Simulation summary

WC run on GaBP2 [P3m1], pressure: 3 GPa finished: calculated minimum direct band gap = 1.009 eV
r2SCAN+D4 run on Li3BiSe2Br2 [R-3m] finished: net magnetic moment μ = 0.00 Bohr magnetons per atom
a Pourbaix diagram (r2SCAN, with tabulated energies of ions and oxides) run on Ba3Ge2C6H3 [R3m], pH: 7 finished: thermodynamic driving force for aqueous decomposition at pH 7 and a potential of 1.23 V = 4.28 eV/atom, fraction of non-O, non-H atoms dissolved or released as gas at pH 7 and 1.23 V = 100 %, volume of O-bearing solid corrosion products normalized to the volume of material consumed (pH 7, 1.23 V) = 0.0
hybrid DFT (HSE06) run on Cs4I3Cl [Im-3m] finished: calculated band gap = 5.04 eV
DFT-PBE run on NaNd(CO3)2 [Pmc21] finished: mean atomic volume = 11.9 Å³ per atom
DFT-PBEsol run on rock-salt CdS [Fm-3m] finished: bulk modulus K = 84 GPa; vs measured: CdS (wurtzite, P63mc): bulk modulus = 62 GPa (298 K)
PBE+D3(BJ) run on NbS2, sheet finished: average DOS within approximately ±0.2 eV of the Fermi level = 0.859 states/eV per atom
hybrid DFT (HSE06) run on CuAu-ordered GaAlAs2, (110) in-plane biaxial strain of +2.4% finished: calculated minimum direct band gap = 1.584 eV